Computed values

| compound | symmetry | case | measured | functional | remark | result |
|---|---|---|---|---|---|---|
| Ta4Cu2N | Fd-3m | - | - | r2SCAN | - | ε″ (interband, 0.5 eV) 42; ε″ (interband, 0.75 eV) 40; ε″ (interband, 1 eV) 37; ε″ (interband, 1.25 eV) 35; ε″ (interband, 1.5 eV) 31; ε″ (interband, 2 eV) 27 |
| BaCu2O2 | I41/amd | temperature: 300 | - | HSE06 | - | BTE-predicted c-direction phonon thermal conductivity κph at room temperature in HSE06 1.81 W/(m·K) |
| CsMgSbTe3 | Cmc21 | - | - | r²SCAN+rVV10 | - | ΔEf -0.78 eV atom⁻¹ |
| Cr6Ga3CN2 | Cmcm | - | - | PBEsol+DMFT at 600 K with a fixed double counting | - | magnetic-ion character at the poorer band edge in DMFT, set to 0 if gapless or if a wide band determines the gap 0.00 % |
| InBi (indium monobismuthide) | P4/nmm | - | - | LDA | - | lowest ω_opt(Γ) (< 0 if imaginary) 40.33 cm^-1 |
| LaAu4Sn12 | Im-3 | - | - | r2SCAN | - | 11 component of the elastic stiffness tensor in Voigt notation 118 GPa; 12 component of the elastic stiffness tensor in Voigt notation 50.0 GPa; 44 component of the elastic stiffness tensor in Voigt notation 24.7 GPa |
| MgAg7Ga2Sn2 | Cmmm | - | - | r2SCAN | - | ħω_p 7.01 eV; Fermi-surface rms average of vF 10.6 ×10⁵ m/s; ρ0 × λ 11.0 ×10⁻¹⁶ Ω m²; smallest principal plasma frequency 6.43 eV; plasma frequency along the direction where it is highest 7.80 eV; figure of merit ρλ along the optimal transport axis 9.26 ×10⁻¹⁶ Ω m² |
| amorphous Ga14Ge27Si13Te46 | - | - | - | r²SCAN+rVV10 | a learned potential made the glass | volumetric mass density 5.040 g/cc; Young's modulus (Y) 34.711 GPa; mean coordination number (MCN) 3.213; average nearest-neighbor bond length 2.586 Å; ΔEf -0.018 eV atom⁻¹ |
| ordered Sr0.5Ca0.5AuGe | P-3m1 | - | - | r2SCAN | - | shear modulus 31.6 GPa; Young's modulus (Y) 81.0 GPa; Poisson coefficient 0.28; ρ_calc 7.77 g/cc; bulk modulus 55.1 GPa; universal elastic anisotropy index 0.83 |
| La4Cu2O | I4/mmm | - | - | MACE-MPA-0 (machine-learned potential) | - | lowest ω_opt(Γ) (< 0 if imaginary) 42.79 cm^-1 |
| LiTl2CoF6 | Immm | - | - | r²SCAN+U | - | average net Bader charge per Li atom 0.94 e; average net Bader charge per Tl atom 0.90 e; average net Bader charge per Co atom 1.96 e; average net Bader charge per F atom -0.78 e |
| Sc4Zr3O12 | P-1 | - | - | HSE06 | - | calculated bandgap 5.82 eV |
| C9H12N2O5 | P21 | - | - | r²SCAN+rVV10 | - | volume per atom 8.6 Å³/atom |
| Li2NbO3 | Immm | - | - | r2SCAN | - | reflectance trough wavelength 440 nm; dip reflectivity R_dip 8 % |
| K6FeCl8 | Immm | - | - | r²SCAN+U+rVV10 | - | separation of the two highest valence bands in the VBM spin channel 1.45 eV; energy offset to the valence-band maximum of the other spin channel 0.86 eV |
| ZrTi2C3 | P-3m1 | - | - | r2SCAN | - | shear modulus 179 GPa; Young's modulus (Y) 432 GPa; Poisson coefficient 0.21; ρ_calc 5.55 g/cc; bulk modulus 247 GPa; universal elastic anisotropy index 0.00 |
| IrAl4 | R-3m | - | - | HSE06 | - | lowest ω_opt(Γ) (< 0 if imaginary) 93.85 cm^-1 |
| CaZnAsF | P4/nmm | - | - | r²SCAN+SOC | - | VB spin splitting 0.00 meV; linear-in-k valence-band spin-splitting parameter 0.00 eV Å; spin splitting of the conduction band 0.00 meV; CB spin-splitting coefficient α 0.00 eV Å |
| Ba2GeP2 | P21/c | electron transport | - | HSE06+SOC | - | Seebeck coefficient α for a doping density of 1e+18/cm³ at 900 K -520 μV/K; Seebeck coefficient α for a doping density of 1e+19/cm³ at 900 K -451 μV/K; Seebeck coefficient α for a doping density of 1e+20/cm³ at 900 K -258 μV/K; Seebeck coefficient α for a doping density of 1e+21/cm³ at 900 K -81 μV/K |
| ScCo2Sn | Fm-3m | - | volume = 14.81 Å³/atom (diffraction) | r2SCAN | - | volume per atom 15.0 Å³/atom |
| Zr5MnSb3 | P-62m | - | - | r2SCAN | - | ΔEf -0.66 eV atom⁻¹ |
| Sc6In2O | Fm-3m | - | - | r2SCAN | - | ρ_calc 4.73 g/cc; energy relative to competing phases 24 meV/atom; E_coh 4.58 eV atom⁻¹; N(EF) 0.72 per eV per atom |
| NbReSe4 | Pm | - | - | HSE06+D3(BJ) | - | volume per atom 19.1 Å³/atom |
| Pd2S3 | Pmmn | - | - | r²SCAN+rVV10 | - | density-of-states mass md* for holes 1.2 mₑ; Nv at room temperature 3.3e+19 cm^-3; valence-band separation Ev1 − Ev2 0.70 eV |